Calculated properties

We ran r²SCAN on cubic Sr12Ag6In intermetallic (Im-3, #204) and found that its unscreened Drude plasma frequency ħω_p is 1.76 eV, its position of the lowest plasmon resonance is 4.60 eV, its width of the transparent region above the plasmon frequency is 0.00 eV, its plasmonic figure of merit −ε′/ε″ at 633 nm is 0.50, its solar absorptance of an opaque sample is 38 % and its daylight transmission at 10 nm thickness is 42 %. When tetragonal RhZnAl2 intermetallic (I-4m2, #119) is calculated with r²SCAN, the unscreened Drude plasma frequency ħω_p is 5.85 eV, the minimum Drude plasma frequency over polarization directions is 4.83 eV, the position of the lowest plasmon resonance is 17.22 eV, the solar absorptance of an opaque sample is 46 %, the daylight transmission at 10 nm thickness is 32 % and the width of the photon-energy range with hyperbolic dispersion is 0.00 eV. We ran r²SCAN on hexagonal Ni3Sn intermetallic (P6_3/mmc, #194) and found that its unscreened Drude plasma frequency ħω_p is 4.03 eV, its minimum Drude plasma frequency over polarization directions is 3.28 eV, its position of the lowest plasmon resonance is 15.71 eV, its plasmonic figure of merit −ε′/ε″ at 633 nm is 0.33, its solar absorptance of an opaque sample is 38 % and its daylight transmission at 10 nm thickness is 29 %. We ran r2SCAN+rVV10 on Cs2NaGeSb2 (Ibam) and found that its unscreened Drude plasma frequency ħω_p is 1.74 eV, its minimum Drude plasma frequency over polarization directions is 0.32 eV, its position of the lowest plasmon resonance is 0.77 eV, its interband absorption edge is 1.32 eV, its width of the transparent region above the plasmon frequency is 0.55 eV and its solar absorptance of an opaque sample is 66 %. When HfTaNiSi2 (C2/m) is calculated with r²SCAN, the unscreened Drude plasma frequency ħω_p is 2.83 eV, the minimum Drude plasma frequency over polarization directions is 2.38 eV, the position of the lowest plasmon resonance is 19.88 eV, the solar absorptance of an opaque sample is 48 %, the daylight transmission at 10 nm thickness is 24 % and the width of the photon-energy range with hyperbolic dispersion is 0.00 eV. We ran r²SCAN on orthorhombic Ta3GeC (Cmcm, #63) and found that its unscreened Drude plasma frequency ħω_p is 3.69 eV, its minimum Drude plasma frequency over polarization directions is 2.91 eV, its position of the lowest plasmon resonance is 21.40 eV, its plasmonic figure of merit −ε′/ε″ at 633 nm is 0.08, its solar absorptance of an opaque sample is 43 % and its daylight transmission at 10 nm thickness is 23 %. When tetragonal Sc2Rh2Au intermetallic (P4/mbm, #127) is calculated with r²SCAN, the unscreened Drude plasma frequency ħω_p is 3.50 eV, the minimum Drude plasma frequency over polarization directions is 3.07 eV, the position of the lowest plasmon resonance is 10.91 eV, the plasmonic figure of merit −ε′/ε″ at 633 nm is 0.13, the solar absorptance of an opaque sample is 41 % and the daylight transmission at 10 nm thickness is 23 %. We ran r²SCAN on orthorhombic La2Mg4RuPt intermetallic (Amm2, #38) and found that its unscreened Drude plasma frequency ħω_p is 2.86 eV, its minimum Drude plasma frequency over polarization directions is 2.03 eV, its position of the lowest plasmon resonance is 11.09 eV, its plasmonic figure of merit −ε′/ε″ at 633 nm is 0.14, its solar absorptance of an opaque sample is 41 % and its daylight transmission at 10 nm thickness is 27 %. We ran r²SCAN on tetragonal Sr2Ni3PtSn4 intermetallic (P-4m2, #115) and found that its unscreened Drude plasma frequency ħω_p is 4.50 eV, its minimum Drude plasma frequency over polarization directions is 3.19 eV, its position of the lowest plasmon resonance is 12.86 eV, its plasmonic figure of merit −ε′/ε″ at 633 nm is 0.54, its solar absorptance of an opaque sample is 38 % and its daylight transmission at 10 nm thickness is 40 %. When monoclinic Y5PS5 (C2/m, #12) is calculated with r²SCAN, the unscreened Drude plasma frequency ħω_p is 3.85 eV, the minimum Drude plasma frequency over polarization directions is 3.29 eV, the position of the lowest plasmon resonance is 1.75 eV, the width of the transparent region above the plasmon frequency is 0.84 eV, the solar absorptance of an opaque sample is 61 % and the daylight transmission at 10 nm thickness is 90 %. We ran r²SCAN on orthorhombic MnRu3Al2 intermetallic (Cmmm, #65) and found that its unscreened Drude plasma frequency ħω_p is 4.62 eV, its minimum Drude plasma frequency over polarization directions is 3.53 eV, its position of the lowest plasmon resonance is 20.08 eV, its solar absorptance of an opaque sample is 41 %, its daylight transmission at 10 nm thickness is 29 % and its width of the photon-energy range with hyperbolic dispersion is 0.00 eV. When tetragonal Sr4Mg3 intermetallic (I4/mmm, #139) is calculated with r²SCAN, the unscreened Drude plasma frequency ħω_p is 3.45 eV, the position of the lowest plasmon resonance is 8.47 eV, the plasmonic figure of merit −ε′/ε″ at 633 nm is 1.2, the solar absorptance of an opaque sample is 29 %, the daylight transmission at 10 nm thickness is 49 % and the width of the photon-energy range with hyperbolic dispersion is 0.00 eV. We ran r²SCAN on trigonal copper tin arsenide CuSnAs (P3m1, #156) and found that its unscreened Drude plasma frequency ħω_p is 4.88 eV, its minimum Drude plasma frequency over polarization directions is 3.80 eV, its position of the lowest plasmon resonance is 15.48 eV, its plasmonic figure of merit −ε′/ε″ at 633 nm is 0.11, its solar absorptance of an opaque sample is 40 % and its daylight transmission at 10 nm thickness is 13 %. We ran r²SCAN on orthorhombic lanthanum scandium germanide LaScGe2 (Pnma, #62) and found that its unscreened Drude plasma frequency ħω_p is 2.26 eV, its minimum Drude plasma frequency over polarization directions is 1.46 eV, its position of the lowest plasmon resonance is 14.10 eV, its solar absorptance of an opaque sample is 53 %, its daylight transmission at 10 nm thickness is 30 % and its width of the photon-energy range with hyperbolic dispersion is 0.00 eV. When tetragonal Ta5MnFe4 intermetallic (P4/mmm, #123) is calculated with r²SCAN, the unscreened Drude plasma frequency ħω_p is 4.43 eV, the minimum Drude plasma frequency over polarization directions is 3.79 eV, the position of the lowest plasmon resonance is 21.13 eV, the solar absorptance of an opaque sample is 43 %, the daylight transmission at 10 nm thickness is 16 % and the width of the photon-energy range with hyperbolic dispersion is 0.00 eV. We ran r2SCAN+rVV10 on Sr2PdBr (P21/m) and found that its unscreened Drude plasma frequency ħω_p is 2.41 eV, its minimum Drude plasma frequency over polarization directions is 1.45 eV, its position of the lowest plasmon resonance is 8.33 eV, its solar absorptance of an opaque sample is 60 %, its daylight transmission at 10 nm thickness is 60 % and its width of the photon-energy range with hyperbolic dispersion is 0.24 eV. When Ir4Zn (I4/m) is calculated with r²SCAN, the unscreened Drude plasma frequency ħω_p is 3.39 eV, the minimum Drude plasma frequency over polarization directions is 3.32 eV, the plasmonic figure of merit −ε′/ε″ at 633 nm is 0.13, the solar absorptance of an opaque sample is 30 %, the daylight transmission at 10 nm thickness is 7 % and the width of the photon-energy range with hyperbolic dispersion is 0.00 eV. We ran r²SCAN on inverse Heusler Mn2CoSi (F-43m, #216) and found that its unscreened Drude plasma frequency ħω_p is 2.99 eV, its position of the lowest plasmon resonance is 21.09 eV, its solar absorptance of an opaque sample is 50 %, its daylight transmission at 10 nm thickness is 19 % and its mean imaginary part of the interband dielectric function from 800 to 2500 nm is 15. We ran r²SCAN on tetragonal Pd2PtGa intermetallic (P4/mbm, #127) and found that its unscreened Drude plasma frequency ħω_p is 4.42 eV, its plasmonic figure of merit −ε′/ε″ at 633 nm is 0.12, its solar absorptance of an opaque sample is 38 %, its daylight transmission at 10 nm thickness is 18 %, its width of the photon-energy range with hyperbolic dispersion is 0.00 eV and its mean imaginary part of the interband dielectric function from 800 to 2500 nm is 38. We ran r²SCAN on tetragonal palladium zinc phosphide Pd8Zn2P (P4/mmm, #123) and found that its unscreened Drude plasma frequency ħω_p is 4.45 eV, its minimum Drude plasma frequency over polarization directions is 4.27 eV, its plasmonic figure of merit −ε′/ε″ at 633 nm is 0.32, its solar absorptance of an opaque sample is 37 %, its daylight transmission at 10 nm thickness is 22 % and its width of the photon-energy range with hyperbolic dispersion is 0.00 eV. When monoclinic Ca3MgAg intermetallic (P2_1/m, #11) is calculated with r²SCAN, the unscreened Drude plasma frequency ħω_p is 3.58 eV, the minimum Drude plasma frequency over polarization directions is 2.93 eV, the position of the lowest plasmon resonance is 9.31 eV, the plasmonic figure of merit −ε′/ε″ at 633 nm is 2.0, the solar absorptance of an opaque sample is 23 % and the daylight transmission at 10 nm thickness is 56 %. When Hf2AuZn2 (P4/mbm) is calculated with r²SCAN, the unscreened Drude plasma frequency ħω_p is 3.09 eV, the minimum Drude plasma frequency over polarization directions is 2.33 eV, the position of the lowest plasmon resonance is 14.59 eV, the solar absorptance of an opaque sample is 47 %, the daylight transmission at 10 nm thickness is 22 % and the width of the photon-energy range with hyperbolic dispersion is 0.00 eV. We ran r2SCAN+rVV10 on rhombohedral Y8SiTe4Se3 (R-3m, #166) and found that its unscreened Drude plasma frequency ħω_p is 3.17 eV, its minimum Drude plasma frequency over polarization directions is 2.43 eV, its position of the lowest plasmon resonance is 16.24 eV, its solar absorptance of an opaque sample is 54 %, its daylight transmission at 10 nm thickness is 55 % and its width of the photon-energy range with hyperbolic dispersion is 0.55 eV. When rhombohedral nickel gallium sulfide NiGaS2 (R3m, #160) is calculated with r²SCAN, the unscreened Drude plasma frequency ħω_p is 3.19 eV, the minimum Drude plasma frequency over polarization directions is 1.91 eV, the position of the lowest plasmon resonance is 1.51 eV, the width of the transparent region above the plasmon frequency is 0.00 eV, the solar absorptance of an opaque sample is 62 % and the daylight transmission at 10 nm thickness is 57 %. When hexagonal Ti4AuC2Bi (P-6m2, #187) is calculated with r²SCAN, the unscreened Drude plasma frequency ħω_p is 3.49 eV, the minimum Drude plasma frequency over polarization directions is 2.79 eV, the position of the lowest plasmon resonance is 15.21 eV, the plasmonic figure of merit −ε′/ε″ at 633 nm is 0.23, the solar absorptance of an opaque sample is 42 % and the daylight transmission at 10 nm thickness is 29 %. When tetragonal lanthanum yttrium tin carbide La2YSnC (P4/mmm, #123) is calculated with r²SCAN, the unscreened Drude plasma frequency ħω_p is 3.03 eV, the minimum Drude plasma frequency over polarization directions is 2.98 eV, the position of the lowest plasmon resonance is 12.90 eV, the solar absorptance of an opaque sample is 55 %, the daylight transmission at 10 nm thickness is 32 % and the width of the photon-energy range with hyperbolic dispersion is 0.00 eV. When rhombohedral ordered AuGa0.5Al0.5 (R3m, #160) is calculated with r²SCAN, the unscreened Drude plasma frequency ħω_p is 7.81 eV, the minimum Drude plasma frequency over polarization directions is 7.70 eV, the position of the lowest plasmon resonance is 11.75 eV, the plasmonic figure of merit −ε′/ε″ at 633 nm is 1.2, the solar absorptance of an opaque sample is 21 % and the daylight transmission at 10 nm thickness is 19 %. When hexagonal niobium mononitride (NbN) (P-62m, #189) is calculated with r²SCAN, the unscreened Drude plasma frequency ħω_p is 3.07 eV, the minimum Drude plasma frequency over polarization directions is 2.99 eV, the position of the lowest plasmon resonance is 15.31 eV, the interband absorption edge is 0.64 eV, the solar absorptance of an opaque sample is 53 % and the daylight transmission at 10 nm thickness is 26 %. Experimentally, NbN (Fm-3m) has a plasma energy of 8.89 eV (film, Drude-Lorentz fit to a published dielectric function). When tetragonal RhAl8 intermetallic (I4/mmm, #139) is calculated with r²SCAN, the unscreened Drude plasma frequency ħω_p is 7.31 eV, the minimum Drude plasma frequency over polarization directions is 6.65 eV, the position of the lowest plasmon resonance is 16.86 eV, the plasmonic figure of merit −ε′/ε″ at 633 nm is 0.79, the solar absorptance of an opaque sample is 22 % and the daylight transmission at 10 nm thickness is 14 %. We ran r²SCAN on monoclinic titanium cobalt nitride Ti6Co2N (P2_1/c, #14) and found that its unscreened Drude plasma frequency ħω_p is 1.53 eV, its minimum Drude plasma frequency over polarization directions is 1.38 eV, its position of the lowest plasmon resonance is 15.48 eV, its solar absorptance of an opaque sample is 44 %, its daylight transmission at 10 nm thickness is 18 % and its width of the photon-energy range with hyperbolic dispersion is 0.00 eV. When Ag15In4Ga (P4/mmm) is calculated with r²SCAN, the unscreened Drude plasma frequency ħω_p is 7.95 eV, the minimum Drude plasma frequency over polarization directions is 7.65 eV, the plasmonic figure of merit −ε′/ε″ at 633 nm is 2.8, the solar absorptance of an opaque sample is 15 %, the daylight transmission at 10 nm thickness is 39 % and the width of the photon-energy range with hyperbolic dispersion is 0.00 eV. We ran r²SCAN on monoclinic MgInSn4 intermetallic (C2/m, #12) and found that its unscreened Drude plasma frequency ħω_p is 7.44 eV, its minimum Drude plasma frequency over polarization directions is 6.53 eV, its position of the lowest plasmon resonance is 12.88 eV, its plasmonic figure of merit −ε′/ε″ at 633 nm is 1.3, its solar absorptance of an opaque sample is 16 % and its daylight transmission at 10 nm thickness is 16 %.